DFT results

Q: What does r2SCAN give for tetragonal AsCrLaO (space group P4/nmm, no. 129)?
A: The phonon entropy S_ph(50 K) is 12.4 J/(mol K), the phonon entropy S_ph(100 K) is 40.0 J/(mol K), the phonon entropy S_ph(200 K) is 87.6 J/(mol K), the phonon entropy S_ph(298 K) is 122.0 J/(mol K), the phonon entropy S_ph(600 K) is 188.0 J/(mol K) and the phonon entropy S_ph(1000 K) is 238.0 J/(mol K).

Q: What does PBEsol+DMFT give for PdSe2 (space group Pa-3) (at 8 GPa)?
A: The coefficient of the T-linear term in the electronic heat capacity is 4.659 mJ/(mol K²).

Task: estimate the r2SCAN result for monoclinic Ca₃IrO₆ (space group P2₁/c, no. 14).
Answer: C_V,m at 50 K 29 J/(mol K), C_V,m at 100 K 83 J/(mol K), C_V,m at 200 K 159 J/(mol K), C_V,m at 298 K 197 J/(mol K), C_V,m at 600 K 233 J/(mol K) and C_V,m at 1000 K 243 J/(mol K)

Task: estimate the PBEsol result for rhombohedral Ca₂ClP (space group R-3m, no. 166).
Answer: C_p at room temperature 96.52 J/(mol K), 298.15 K entropy 129.52 J/(mol K) and directionally averaged long-wavelength refractive index 2.397

Task: estimate the PBEsol result for cubic MgPdRhY (space group F-43m, no. 216).
Answer: lowest zone-centre optic mode frequency (negative when imaginary) 114.8 cm⁻¹, direction-averaged CLTE at room temperature 12.71 ppm/°C, thermodynamic Grüneisen parameter γ_th at room temperature 1.875, C_p at room temperature 98.12 J/(mol K) and 298.15 K entropy 145.40 J/(mol K)

Task: estimate the r2SCAN+rVV10 result for orthorhombic AsSb₂SeSn₄ (space group Fmm2, no. 42).
Answer: E above hull 36 meV per atom, atomization energy per atom 3.27 eV per atom, DOS(E_F) 0.31 per eV per atom, band value of the electronic specific heat coefficient 5.84 mJ/(mol K²), ρ_calc 6.66 g/cm3 and DFT+SOC formation energy -0.111 eV per atom

Task: estimate the r2SCAN+U result for orthorhombic cobalt orthoborate (Co₃(BO₃)₂) (space group P2₁2₁2, no. 18).
Answer: phonon entropy S_ph(50 K) 7 J/(mol K), phonon entropy S_ph(100 K) 36 J/(mol K), phonon entropy S_ph(200 K) 109 J/(mol K), phonon entropy S_ph(298 K) 174 J/(mol K), phonon entropy S_ph(600 K) 322 J/(mol K) and phonon entropy S_ph(1000 K) 450 J/(mol K)

Task: estimate the r2SCAN+U result for orthorhombic CuO₄RhZn (space group Imma, no. 74).
Answer: E above hull 40 meV per atom, DOS(E_F) 0.29 per eV per atom, band value of the electronic specific heat coefficient 4.76 mJ/(mol K²) and ρ_calc 6.46 g/cm3

Task: estimate the PBEsol+DMFT result for hexagonal trimanganese silicide (Mn₃Si) (space group P6₃/mmc, no. 194) (in the Mn₃Ge lattice).
Answer: coefficient of the T-linear term in the electronic heat capacity 67.00 mJ/(mol K²)
Experimentally, Mn3Si (Fm-3m) has a Sommerfeld coefficient of 68.8 mJ/(mol K²) (roughly, at low temperatures, from the heat capacity, on a polycrystal).

Q: What does r2SCAN+rVV10 give for BaSrZnS3 (space group Pnma)?
A: The phonon entropy S_ph(50 K) is 22.2 J/(mol K), the phonon entropy S_ph(100 K) is 70.2 J/(mol K), the phonon entropy S_ph(200 K) is 150.0 J/(mol K), the phonon entropy S_ph(298 K) is 204.0 J/(mol K), the phonon entropy S_ph(600 K) is 304.8 J/(mol K) and the phonon entropy S_ph(1000 K) is 381.0 J/(mol K).

Task: estimate the r2SCAN+rVV10 result for BaMnSbF (space group P4/nmm).
Answer: phonon entropy S_ph(50 K) 19.2 J/(mol K), phonon entropy S_ph(100 K) 55.6 J/(mol K), phonon entropy S_ph(200 K) 111.6 J/(mol K), phonon entropy S_ph(298 K) 148.8 J/(mol K), phonon entropy S_ph(600 K) 216.8 J/(mol K) and phonon entropy S_ph(1000 K) 267.2 J/(mol K)

Task: estimate the PBEsol result for monoclinic nickel diphosphide (NiP2).
Answer: lowest zone-centre optic mode frequency (negative when imaginary) 98.01 cm⁻¹, direction-averaged CLTE at room temperature 2.746 ppm/°C, thermodynamic Grüneisen parameter γ_th at room temperature 0.336, C_p at room temperature 62.10 J/(mol K) and 298.15 K entropy 64.56 J/(mol K)
As measured, NiP2 (C2/c) has a standard entropy of 73.3 J/(mol K) (298 K). As measured, NiP2 (cubic pyrite type, Pa-3) has a heat capacity of 66.96 J/(mol K) (ceramic, 303.64 K, calorimetry with 4He cooling).

Q: What does r2SCAN give for NbVNi (space group Imma)?
A: The E above hull is 44 meV per atom, the atomization energy per atom is 5.40 eV per atom, the DOS(E_F) is 1.10 per eV per atom, the band value of the electronic specific heat coefficient is 7.80 mJ/(mol K²) and the ρ_calc is 8.07 g/cm3.

Q: What does r2SCAN give for Sc3HfNi2 (space group Pmc21)?
A: The E above hull is 27 meV per atom, the atomization energy per atom is 4.95 eV per atom, the DOS(E_F) is 0.90 per eV per atom, the band value of the electronic specific heat coefficient is 12.66 mJ/(mol K²), the ρ_calc is 6.48 g/cm3 and the DFT+SOC formation energy is -0.328 eV per atom.

Q: What does r2SCAN+rVV10 give for ZrO₂-SiO₂-HfO₂ glass (29 mol% SiO₂ and 8 mol% HfO₂, balance ZrO₂) (remark: a learned potential made the glass)?
A: The phonon entropy S_ph (T = 300 K) is 2.08 k_B per atom and the energy of zero-point motion is 78.7 meV per atom.

Task: estimate the PBEsol+DMFT result for the (10-10) facet of trigonal CoPdSb₂ (space group P-3m1, no. 164) (film 6.8 angstroms in thickness).
Answer: coefficient of the T-linear term in the electronic heat capacity 11.220 mJ/(mol K²)